First-principles data

At the vdW-DF2 level, SrAgIn in P-62m shows an average volume per atom of 30.7 Å3/atom. At the PBEsol level, a (001)-oriented surface of ReCr<sub>2</sub>O<sub>6</sub> in P4<sub>2</sub>/mnm (9.0 Å thin film) shows an electron work function of 3.78 eV. According to r²SCAN+rVV10, rhombohedral PdCoO<sub>2</sub> (0001)/cubic CaO (100) has a minimum interfacial distance of 2.22 angstrom and an interface dipole potential of 2.61 eV. At the r²SCAN+U level, beta-sodium titanium pyrophosphate shows an energy separation between the spin-up and spin-down valence band maxima of 2.69 eV and an absolute difference between majority- and minority-spin CBM energies of 0.63 eV. At the r2SCAN level, NbAu<sub>4</sub>Zn in P4/mmm shows a bulk modulus B<sub>0</sub> of 156 GPa. At the r2SCAN level, K2ZnGeF6 in R-3 shows a Zn–F nearest-neighbor distance of 2.03 angstrom, a Ge–F nearest-neighbor distance of 2.21 angstrom and a K–F nearest-neighbor distance of 2.73 angstrom. According to r²SCAN shifted to the HSE06 gap, Cs2TeF7 in C2/c has a n(589 nm) at 8° from c of 1.49, a refractive index along the b axis at 589 nm of 1.57 and a n (λ = 589 nm, E nearly ⊥ bc) of 1.58. At the r2SCAN level, ZrTa<sub>8</sub>Nb<sub>2</sub> in C2/m shows a bulk modulus B<sub>0</sub> of 178 GPa. According to r²SCAN+rVV10, Cs4AsBr in C2/c has a number of electrons in occupied 4p states per Br atom of 5.8 and a bromine 4p band centre (filled states only, valence band top at zero) of -4.26 eV. According to r²SCAN+U shifted to the HSE06 gap, MnTiTeO6 in P-31c has a refractive index extrapolated to infinite wavelength of 2.08, an ion-clamped dielectric constant of 4.33, a 589 nm refractive index of 2.15, a double refraction at long wavelengths of 0.148, a Δn(589 nm) of 0.166 and a V<sub>d</sub> of 19. According to rVV10, C<sub>10</sub>H<sub>8</sub>I<sub>2</sub>N<sub>2</sub>Pt in C2/c (remark: doubtful) has a harmonic mean of the directional hole effective masses of 2.755 m₀. At the r2SCAN level, SiO<sub>2</sub> (silica) in Imma (remark: has imaginary modes; without LO-TO splitting) shows an ω<sub>max</sub>(Γ) of 1278 cm^-1. Measurements on SiO2 (rutile (stishovite), P42/mnm) find a highest zone-centre phonon of 967 cm⁻¹ (Raman scattering). According to r²SCAN+U, Bi<sub>17</sub>W<sub>3</sub>O<sub>34</sub> in P1 has a distance to the convex hull of 49 meV/atom and a density of 8.83 g/cc. According to r²SCAN+U, Pb<sub>2</sub>V<sub>5</sub>O<sub>12</sub> in P2/c has a bulk modulus B<sub>0</sub> of 61 GPa. According to r²SCAN+rVV10, CaMg<sub>3</sub>CdTe<sub>5</sub> in P2<sub>1</sub> has a shear modulus G of 9 GPa and a Young's modulus of 26 GPa. According to r2SCAN, InGa3N4 in Cm (remark: signs depend on the cell's orientation) has an EO coefficient r23 of -0.70 pm/V, an EO coefficient r51 of 0.62 pm/V, an EO coefficient r13 of 0.62 pm/V, an EO coefficient r21 of -0.62 pm/V, an EO coefficient r42 of -0.54 pm/V and an EO coefficient r33 of -0.50 pm/V.